Computed values

According to G₀W₀@r2SCAN, rhombohedral TlSbO$_3$ in R$\bar{3}$ has a calculated fundamental band gap from G₀W₀ of 4.12 eV.

According to DFT (PBE), orthorhombic K$_4$Ag$_6$Se$_5$ in Amm2 has a mean atomic volume of 42.3 Å3/atom.

At the r2SCAN+rVV10 level, orthorhombic LaLuSe$_3$ in Cmcm shows a crystal density of 6.94 g/cc, an energy relative to the most stable decomposition products of -10 meV/atom and a crystal binding energy relative to isolated atoms of 5.63 eV per atom.

At the HSE06@PBE level, InHgAsS3 in Cc (+0.75% biaxial strain in the (001) plane) shows a calculated smallest direct gap of 1.590 eV.

At the HSE06@PBE level, cubic CsGeBr3 in Pm-3m (on the lattice of CsCdBr3) shows a calculated smallest direct gap of 0.860 eV.

At the HSE06 hybrid DFT level, Ba2BiSbO6 in Fm-3m shows a calculated minimum direct band gap of 4.06 eV, a crystal density of 7.42 g/cc and an energy relative to the most stable decomposition products of 9 meV/atom.

At the r2SCAN+rVV10 level, nantokite (copper(I) chloride) shows a low-frequency dielectric constant of 6.6. In the lab, it shows a static permittivity of 10 (293 K, at 3 MHz).

At the r2SCAN meta-GGA level, Cu2RhPt in I4/mmm shows a mean atomic volume of 13.1 Å3/atom.

At the DFT (PBE) level, a neutral O vacancy (site 2 of 4) in Hf2ZrTiO8 in Cmm2 (24-atom cell, from the pure elements) shows an E$_f$ of 6.31 eV.

According to DFT (PBEsol), Li3BrCl2 in P-3m1 has a fraction of the positive thermal expansion canceled by negative-Grüneisen modes at 300 K (PBEsol) of 0.0 % and an adiabatic temperature rise per unit pressure at 300 K (PBEsol) of 19.0 K/GPa.

At the DFT (PBEsol) level, rutile osmium dioxide (at 2.5 GPa) shows an electronic density of states near the Fermi level (within about 0.2 eV) of 0.472 states/eV per atom, an arithmetic mean of the Voigt and Reuss shear moduli of 91.13 GPa, a Hill Young's modulus E$_H$ of 250.1 GPa, an elastic stiffness constant C$_{11}$ of 340.8 GPa, an elastic stiffness constant C$_{12}$ of 313.9 GPa and an elastic stiffness constant C$_{13}$ of 250.4 GPa.

At the DFT-LDA level, strontium replacing barium in double perovskite Ba$_2$CaIrO$_6$ (1 in 6) shows an energy of substitution of 0.25 eV.

According to DFT (PBEsol), tetragonal ordered Ta$_{0.75}$Nb$_{0.25}$C in I4/mmm has a lowest zone-centre optic mode frequency (negative when imaginary) of 139.2 1/cm.

At the r2SCAN+rVV10 level, neutral copper at an interstitial site in tetragonal Ag$_2$ZnO$_4$ in I4$_1$/amd (28-atom cell) shows a calculated occupied-unoccupied gap of 0.000 eV.

According to DFT (PBE), tetragonal CsIr$_2$P$_2$ in I4/mmm has a ΔE$_f$ of -0.66 eV per atom.

At the r2SCAN meta-GGA level, PdTl in Pm-3m shows a crystal density of 13.54 g/cc, a crystal binding energy relative to isolated atoms of 3.24 eV per atom and a density of states at the Fermi energy of 0.30 per eV per atom.

According to r2SCAN meta-GGA, cubic CaRuH$_3$ in Pm$\bar{3}$m has an electrical resistivity at 300 K of 2.1 μΩ-cm.

According to a symmetry test for polarity (on r2SCAN+rVV10's structure), tetragonal Ag$_2$InS$_2$I in I$\bar{4}$m2 has an intrinsic coercive field of 0.0 MV/cm.

At the r2SCAN meta-GGA level, monoclinic Ca$_3$C$_3$S in P2$_1$/m (no spin) shows a ΔE$_f$ of -0.77 eV per atom.

At the r2SCAN meta-GGA level, Pb2LuSbO6 in P21/c shows a crystal density of 9.57 g/cc, an energy relative to the most stable decomposition products of 23 meV/atom and a crystal binding energy relative to isolated atoms of 5.01 eV per atom.

At the r2SCAN+rVV10 level, TlCsI3 in Pm-3m, #221 shows a ΔE$_f$ of -0.98 eV per atom.

According to r2SCAN+rVV10, cubic Li$_2$PtGe in F$\bar{4}$3m has a mean atomic volume of 13.3 Å3/atom.

At the r2SCAN meta-GGA level, rhombohedral EuCdPH in R$\bar{3}$m shows a ΔE$_f$ of -0.70 eV per atom.

At the r2SCAN+U level, monoclinic Li$_2$NiCoO$_4$ in P2/m shows a crystal density of 4.97 g/cc and an energy relative to the most stable decomposition products of 10 meV/atom.

At the r2SCAN meta-GGA level, beta-cristobalite SiO2 in I-42d (-4.5% biaxial strain in the (110) plane) shows a calculated band gap of 6.85 eV. As measured, unstrained SiO2 (amorphous, fused silica) has a band gap of 9.0 eV (298 K).

According to r2SCAN meta-GGA, HfOsSi in P4/nmm has a calculated band gap of 0.00 eV.

According to PBEsol+DMFT at 600 K with a fixed double counting, YCo5 in Cmmm (double counting: fixed, kelvin: 600) has a magnetic-ion contribution to the states at the poorer edge of the DMFT gap (0 if there is no gap or a wide band sets it) of 0.0 %.

At the DFT (PBEsol) level, trigonal CaGaSnH in P3m1 shows a crystal density of 4.863 g/cc, an avg. NN distance r$_{NN}$ of 2.142 Å, an a-axis length of 4.330 Å, a c-axis length of 4.828 Å and an average Sn-site bond length (3 nearest neighbors) of 2.631 Å. When it is measured, a = 4.385, c = 4.968 Å (diffraction).

At the r2SCAN meta-GGA level, triclinic AgSO$_4$ (silver(II) sulfate) in P$\bar{1}$ shows a largest local moment of 0.44 Bohr magnetons, a magnetisation μ$_{0M}$ of 0.00 T and an energy of the lowest non-ferromagnetic order relative to the ferromagnetic state of -52 meV per magnetic atom.

According to r2SCAN meta-GGA, ScSn in I41/amd has a crystal density of 6.00 g/cc, an energy relative to the most stable decomposition products of -21 meV/atom, a crystal binding energy relative to isolated atoms of 4.34 eV per atom and a density of states at the Fermi energy of 0.27 per eV per atom.

At the r2SCAN meta-GGA level, rhombohedral CsOsF$_6$ (cesium hexafluoroosmate(V)) in R$\bar{3}$ shows a crystal density of 5.09 g/cc, an energy relative to the most stable decomposition products of -173 meV/atom and a crystal binding energy relative to isolated atoms of 4.19 eV per atom.

According to DFT-LDA, the (100) surface plane of tetragonal ordered GaP$_{0.5}$As$_{0.5}$ in P$\bar{4}$m2 (17.7 Å film) has a calculated smallest direct gap of 1.113 eV. In experiments on GaP0.5As0.5 (alloy, F-43m), the smallest direct gap is 2.04 eV (polycrystal, 1e+17 carriers per cm³, 300 K, electroreflectance).